TaON (P2<sub>1</sub>/m), compare: structure
functional: DFT (PBE)
equilibrium volume V<sub>0</sub> (GGA-PBE): 11.00 A^3/atom
PBE formation energy: -1.839 eV atom⁻¹
measured: TaON (P21/c): volume = 10.66 Å³/atom (diffraction)

CeOs<sub>2</sub>B<sub>2</sub> (Fddd), compare: elements
functional: DFT (PBE)
equilibrium volume V<sub>0</sub> (GGA-PBE): 14.99 A^3/atom
PBE formation energy: -0.463 eV atom⁻¹
highest PBE-calculated magnetic moment on any atom: 0.00 μB

NiScAsO<sub>6</sub> (P312), compare: mixture
functional: DFT (PBE)
equilibrium volume V<sub>0</sub> (GGA-PBE): 10.36 A^3/atom
PBE formation energy: -1.685 eV atom⁻¹